First-principles data

RbBeAs (P63/mmc) (keeping the RbBeP lattice) was studied in RS-DDH, where its theoretical smallest direct gap equals 1.382 eV.
Within rev-vdW-DF2, kesterite copper cadmium germanium sulfide is found to have a theoretical smallest direct gap of 0.215 eV. In experiments on Cu2CdGeS4 (orthorhombic wurtzite-like, Pmn21), the band gap is 2.05 eV (quoted from earlier experiment).
Within rev-vdW-DF2, C18H14O2S2 (P-1) is found to have a theoretical smallest direct gap of 1.098 eV.
Within hybrid DFT (HSE06), orthorhombic zinc germanium nitride (Pna21) (+2% strain along [001], no Poisson relaxation) is found to have a theoretical smallest direct gap of 3.041 eV. In the lab, unstrained ZnGeN2 (Pna21) shows a band gap of 3.2 eV (powder, diffuse reflectance at room temperature).
Within r2SCAN+D4, CSe2 (P42/mnm) (at 1 GPa) is found to have a theoretical smallest direct gap of 2.168 eV.
Within hybrid DFT (HSE06), BaAs3 (C2/m) (+1.6% (001) biaxial strain) (remark: doubtful) is found to have a theoretical smallest direct gap of 0.288 eV.
zincblende magnesium telluride ([001]–[110] shear strain: +2.25%) was studied in r2SCAN50, where its theoretical smallest direct gap equals 5.446 eV. Experiment gives unstrained MgTe (F-43m) a band gap of 3.5 eV (quoted in the Experimental column of Table 1).
The (11-20) surface of Na4HgP2 (R-3m) (12.4 Å film) was studied in revTPSS, where its theoretical smallest direct gap equals 0.827 eV.
The (100) surface of Zn2AlNO2 (Cmc21) (4.7 Å film) was studied in N12-SX, where its theoretical smallest direct gap equals 3.551 eV.
Zr3Se5Te (R3) (-1.5% (0001) biaxial strain) was studied in r2SCAN+D3(BJ), where its theoretical smallest direct gap equals 1.059 eV.
Within hybrid DFT (HSE06), cesium selenite (Cs2SeO3) (P321) is found to have a theoretical smallest direct gap of 5.607 eV.
PbTe2 (I4/mcm) was studied in TASK (remark: doubtful: the gap is so narrow that the bands may be crossed or inverted), where its theoretical smallest direct gap equals 0.627 eV.
Ir4Sb4Se3S (R3) (keeping the Ir4Bi4Se3S lattice) was studied in M06, where its theoretical smallest direct gap equals 2.935 eV.
Within GW (G₀W₀@r2SCAN), Ga5Al3Te3Se5 (P3m1) (under 1 GPa pressure) is found to have a theoretical smallest direct gap of 1.729 eV.
Al5P4As (Imm2) (under 2 GPa pressure) was studied in DD-r2SCANH, where its theoretical smallest direct gap equals 2.297 eV.
germanium difluoride (GeF2) (P4/nmm) was studied in hybrid DFT (HSE06), where its theoretical smallest direct gap equals 4.951 eV.
GaInS2 (R3m) was studied in DFT (PBEsol), where its theoretical smallest direct gap equals 1.061 eV.
Within TASK, ZnHg3TeSe3 (Cm) is found to have a theoretical smallest direct gap of 0.452 eV.
In2Ga3As5 (Imm2) was studied in hybrid DFT (HSE06), where its theoretical smallest direct gap equals 0.802 eV. Experimentally, Ga0.6In0.4As (alloy, F-43m) has a band gap of 0.9 eV (polycrystal, direct, n-type, extrapolated to 0 K, optical absorption).
Ba2Lu2O5 (P4/mmm) (under 8 GPa pressure) was studied in DSH+SOC, where its theoretical smallest direct gap equals 4.778 eV.
Ba2AuSb (Fm-3m) was studied in optB86b-vdW, where its theoretical smallest direct gap equals 0.931 eV.
Within hybrid DFT (HSE06), Sr4GeSeCl2 (P2/m) is found to have a theoretical smallest direct gap of 0.462 eV and a median energy of the optical transitions of 3.272 eV.
ScInN2 (R3m) (-1.5% (0001) biaxial strain) was studied in AM05, where its theoretical smallest direct gap equals 1.304 eV.
Within r2SCANh, Ca2CdPBi (Cmc21) (-0.75% uniaxial deformation along [100]) is found to have a theoretical smallest direct gap of 0.984 eV.